Measurements on PbHfO3 (Pbam) find a band gap of 3.4 eV (perovskite, optical measurement). We ran RPBE on PbHfO3 in Pbam and found that its computed band gap is 2.95 eV.
We ran r²SCAN0 on layered perovskite neodymium dititanate and found that its formation energy is -3.69 eV per atom.
We ran r²SCAN+rVV10 on RhGaSe3 in No. 62 (at T = 600 K) and found that its median speed (heat carriers along the best direction) is 1.8 km/s and its median lifetime (heat carriers along the best direction) is 13 ps.
When Se2Br2 in P21/c is calculated with r²SCAN+rVV10, the energy above hull is 10 meV/atom, the cohesive energy is 2.18 eV/atom and the density is 4.18 g/cm³.
When a (10-17)-oriented WMn3O6 surface in No. 146 is calculated with r²SCAN+U+rVV10, the surface energy is 1.16 J/m².
When Cs2MnAuS4 in Amm2 is calculated with r²SCAN+rVV10, the computed band gap is 1.57 eV.
We ran r²SCAN+rVV10 on mercury selenide in No. 136 and found that its permittivity at 633 nm (ε1) is 9.3 and its permittivity at 633 nm (ε2) is 4.0.
We ran r²SCAN on Fe5VHf2B2 in No. 127 and found that its elastic constant (C11) is 454 GPa, its elastic constant (C12) is 174 GPa, its elastic constant (C13) is 123 GPa and its elastic constant (C44) is 155 GPa.
When AlGaP2 in No. 160 (external pressure of 3 GPa) is calculated with HSE06+BSE, the refractive index at 589 nm with excitons is 3.324.
We ran r²SCAN on La8MgAl7O24 in Pm-3m and found that its interband ε2 (3 eV) is 0.01 and its interband ε2 (5 eV) is 0.84.
When Co2Mn in No. 164 is calculated with r²SCAN, the net magnetic moment is 2.41 μB per atom.
When MgLa6Ge2S14 in No. 143 is calculated with r²SCAN, the shear modulus is 33.4 GPa, the Young's modulus is 85.3 GPa, the Poisson ratio is 0.28, the density is 4.40 g/cm³, the hydrostatic bulk modulus is 64.1 GPa and the universal anisotropy index is 0.14.
We ran r²SCAN with HSE06 band edges on an Y vacancy defect in perovskite GaYO3 and found that its transition level above valence band (-2/-3) is 2.10 eV and its transition level below conduction band (-2/-3) is 3.72 eV.
When Cu2CdPbSeS3 in P1 is calculated with GGA-PBEsol, the formation energy is -0.32 eV per atom.
When GaMg2BaO4F in No. 140 is calculated with r²SCAN, the formation energy is -2.72 eV per atom.
When Co2Fe3TiP6O24 in No. 146 is calculated with r²SCAN+U shifted to the HSE06 gap, the refractive index at long wavelengths is 2.02, the electronic permittivity is 4.08, the refractive index at 589 nm is 1.56, the birefringence at long wavelengths is 0.125, the birefringence at 589 nm is 0.085 and the onset of direct absorption at 1 per μm is 1.45 eV.